Cs3CaFeP4O14 (P212121, Z = 4, 293 K, diffraction) by measurement -> volume of the conventional unit cell 1580 Å³
K2TiF6 (J1_13 type, P-3m1, 9 atoms per cell) by measurement -> volume of the conventional unit cell 132 Å³
CaAl3Pd2 (P6/mmm, Z = 3, 293 K, diffraction) by measurement -> volume of the conventional unit cell 322 Å³
TaCo2B3 (Pnma, Z = 4, X-ray diffraction) by measurement -> volume of the conventional unit cell 216 Å³
Pd7Se2 (P21/c, 18 atoms per cell, diffraction) by measurement -> volume of the conventional unit cell 278 Å³
Rb2ThAs2O8 (P21/c, 52 atoms per cell, 293 K, diffraction) by measurement -> volume of the conventional unit cell 830 Å³
Nb4GaS8 (P-421m, Z = 4, 20 K, diffraction) by measurement -> volume of the conventional unit cell 996 Å³
KPH2O4 (Fdd2, 64 atoms per cell, diffraction) by measurement -> volume of the conventional unit cell 758 Å³
Cs2ZrCu3F12 (P21/m, Z = 2, 125 K, diffraction) by measurement -> volume of the conventional unit cell 581 Å³
TiO2 (Pbcn, 12 atoms per cell, powder) by measurement -> volume of the conventional unit cell 122 Å³
K3NaS2O8 (P-3m1, 14 atoms per cell, diffraction) by measurement -> volume of the conventional unit cell 204 Å³
Th2Hg (I4/mcm, 12 atoms per cell, diffraction) by measurement -> volume of the conventional unit cell 350 Å³